First-principles data

At the DFT (LDA) level, Ag2ZnSiS4 in I-4 shows a formation energy of -0.6 eV/atom. According to r2SCAN+U, SrWF5 in C2/c has a modulus of rigidity (G) of 19.2 GPa, an E of 52.4 GPa, a Poisson ratio of 0.37, a ρ of 4.92 g/cm^3, a hydrostatic bulk modulus of 66.2 GPa and a universal anisotropy of 21. According to revPBE+D3, filled skutterudite CaFe4Sb12 has a unit-cell parameter a of 9.024 angstrom. Experimentally, it has a = 9.156 Å (powder X-ray diffraction). According to rVV10, a sheet of PdZrMoSe6 in Cm (1 layer) has a cleavage energy of 0.5 J m-2. According to DFT (r2SCAN), CsCl-type ruthenium aluminide (calculated at 600 K) has an ω at 50% κ_ph accumulation of 91 cm^-1 and an ω at 90% κ_ph accumulation of 141 cm^-1. At the DFT-PBEsol level, TiCo7 in Fm-3m (-2.25% (001) biaxial strain) shows a net magnetic moment μ of 1.0 Bohr magnetons per atom. According to HSE06 + SOC, holes in Mg2HgCdSe4 in I-42m has a (S²σ/τ)_max at T = 300 K of 8.2 ×10¹⁰ W/(m K² s), a (S²σ/τ)_max at T = 600 K of 28 ×10¹⁰ W/(m K² s) and a (S²σ/τ)_max at T = 900 K of 48 ×10¹⁰ W/(m K² s). At the r2SCAN+rVV10 level, NaTlPb2Cl8 in P2/m shows an E_hull of 50 meV atom⁻¹, a crystal binding energy relative to isolated atoms of 3.04 eV/atom, a ρ of 4.43 g/cm^3 and a formation energy per atom including spin-orbit coupling of -1.293 eV/atom.